Computed values

r2SCAN gives NiPt [No. 3] a saturation magnetization of 0.53 T and a spin polarization P at the Fermi energy of -61 %. As measured, NiPt (disordered, Fm-3m) has a saturation moment per atom of 0.25 μB (disordered, vibrating sample magnetometer).

PBEsol predicts that CsK2InCl6 [No. 146] (+1% biaxial strain in the (0001) plane) has a frequency of the lowest Γ-point optical mode (negative values denote imaginary frequencies) of 40.57 cm-1, a mean electronic dielectric constant ε∞ of 2.556, a n_avg (long-wavelength limit, mean over directions) of 1.599 and a double refraction (ne − no) of -0.007.

r²SCAN+U predicts that FePd3O6 [No. 65] has a calculated minimum direct band gap of 0.38 eV.

HSE06 predicts that S on the P site (S_{P}) in AlSiP [No. 156] (site 1b at 1/3 2/3 0.09) has a trap level Et − Ev (+1/0) of 1.61 eV and a trap depth Ec − Et (+1/0) of 0.04 eV.

PBEsol gives KTO [No. 221] (-1% biaxial strain in the (110) plane) an elastic strain energy of 3.526 meV atom⁻¹ and a direction-averaged in-plane stress σip (positive for tension) of -4.245 GPa.

HSE06 gives KTl8SbTe6 [I4/m] a K_HSE06 of 12 GPa, a HSE06 shear modulus G of 9 GPa and a modulus of elasticity (HSE06) of 22 GPa.

r2SCAN predicts that ErMnNi4 [No. 216] (remark: metallic, and in good metals electrons carry most of the heat) has a Pugh's ratio B/G of 2.36, a longitudinal speed of sound of 5.02 km s⁻¹, a S-wave velocity VS of 2.61 km s⁻¹, a mean sound speed of 2.92 km s⁻¹, a Debye temperature θD of 367 K and a minimum lattice thermal conductivity of 1.0 W/m-K.

r2SCAN predicts that CuMn2S4 [No. 227] has a formation energy of -0.8 eV/atom.

r²SCAN+rVV10 predicts that C13H19NO4 [No. 4] has an E_above_hull of 179 meV atom⁻¹, an atomisation energy per atom of 4.62 eV/atom and a ρ of 1.43 g/cm³.

r2SCAN gives Hf6BAs2 [P-62m] an unscreened Drude plasma energy of 2.61 eV, a smallest principal Drude plasma energy ħω_p of 1.42 eV, a ħω of the lowest plasmon of 19.14 eV, a solar absorptance at zero transmittance of 46 %, a T_lum (film thickness 10 nm) of 19 % and a hyperbolic spectral bandwidth Δ(ħω) of 0.19 eV.

r2SCAN gives CaMg5Sn6 [No. 12] a g(EF) of 0.26 per eV per atom.

r²SCAN+rVV10 predicts that RbNiPS4 [No. 140] has an E_above_hull of 27 meV atom⁻¹, an atomisation energy per atom of 3.80 eV/atom and a ρ of 2.65 g/cm³.

r²SCAN + spin-orbit coupling gives BaCuScTe3 [No. 63] (remark: The undoped crystal's own electrons and holes change the coefficient by 10 μV/K or more up to 10¹⁹ per cm³ at 600 K and up to 10¹⁹ at 900 K, and the second set's often at heavier doping and lower temperature too. Those values hang on the gap, and on giving electrons and holes the same relaxation time. r2SCAN usually makes a gap too narrow. HSE06 gives these bands a gap of 0.60 eV) an a-axis electrical conductivity per relaxation time σ/τ of the undoped material at room temperature of 0.015 ×10¹⁸ per Ω m s, an a-axis electrical conductivity per relaxation time σ/τ of the undoped material at 600 K of 0.45 ×10¹⁸ per Ω m s, an a-axis electrical conductivity per relaxation time σ/τ of the undoped material at 900 K of 1.8 ×10¹⁸ per Ω m s, an intrinsic electrical conductivity in the b direction divided by the relaxation time at room temperature of 0.0045 ×10¹⁸ per Ω m s, an intrinsic electrical conductivity in the b direction divided by the relaxation time at 600 K of 0.14 ×10¹⁸ per Ω m s and an intrinsic electrical conductivity in the b direction divided by the relaxation time at 900 K of 0.55 ×10¹⁸ per Ω m s.

r2SCAN predicts that La2NiAuN [No. 123] has an optical dielectric constant (real part, 633 nm) of -2.7 and an ε″(633 nm) of 16.

r2SCAN gives WCoPt2 [I4/mmm] a number of 5d electrons per tungsten atom in filled states of 5.0, an occupied W 5d band centre relative to EF of -3.61 eV, a number of 3d electrons per cobalt atom in filled states of 7.7, an occupied Co 3d band centre relative to EF of -2.61 eV, a number of 5d electrons per platinum atom in filled states of 8.8 and an occupied Pt 5d band centre relative to EF of -4.70 eV.

r2SCAN predicts that Ni2PdSi2 [No. 12] has an Im ε_inter at ħω = 0.5 eV of 43, an Im ε_inter at ħω = 0.75 eV of 42, an Im ε_inter at ħω = 1 eV of 41, an Im ε_inter at ħω = 1.25 eV of 29, an Im ε_inter at ħω = 1.5 eV of 22 and an Im ε_inter at ħω = 2 eV of 20.

r²SCAN with HSE06 band edges predicts that a Cu interstitial (Cu_{i}) in sulvanite-type copper tantalum sulfide (in the growth that favours it most) (remark: further charges may be stable) has an E_form (EF at midgap) of 1.07 eV.

r2SCAN gives Au2AlBSe4 [No. 82] (remark: doubtful) a harmonic average of the effective mass of holes over crystal directions of 0.713 m₀.

HSE06 predicts that the (101) surface plane of anatase titanium dioxide (terminated by O over Ti, from the bulk band edges) has a surface ionisation energy of 8.3 eV. In experiments on it, the surface ionisation energy is 8.07 eV ((101) face, photoelectron spectroscopy).

r²SCAN+U gives Ca4NiO6 [R-3c] a u_rms,∥c(Ca, 298 K) of 0.074 Å, a root mean square atomic displacement (Ca, ⊥ c, 298 K) of 0.077 Å, a u_rms,∥c(Ni, 298 K) of 0.054 Å, a root mean square atomic displacement (Ni, ⊥ c, 298 K) of 0.056 Å, a u_rms,∥c(O, 298 K) of 0.074 Å and a root mean square atomic displacement (O, ⊥ c, 298 K) of 0.079 Å.

r2SCAN predicts that La2Cu3AuAl4 [P-4m2] has a volume of 19 Å³/atom.

r2SCAN predicts that Y4GeAsS2 [No. 10] has an Im ε_inter at ħω = 3 eV of 7.8 and an Im ε_inter at ħω = 5 eV of 7.1.

r2SCAN predicts that YAuOTe [P4/nmm] has a number of 4d electrons per yttrium atom in filled states of 1.4, an Y 4d-band center vs. VBM (occupied states) of -4.38 eV, a number of 5d electrons per gold atom in filled states of 9.8, an Au 5d-band center vs. VBM (occupied states) of -4.20 eV, a number of 2p electrons per oxygen atom in filled states of 4.9 and an O 2p-band center vs. VBM (occupied states) of -4.35 eV.

r2SCAN predicts that CsBiMo2O8 [P-3] has a distance between the nearest molybdenum and oxygen atoms of 1.72 Å, a distance between the nearest bismuth and oxygen atoms of 2.32 Å and a distance between the nearest cesium and oxygen atoms of 3.27 Å.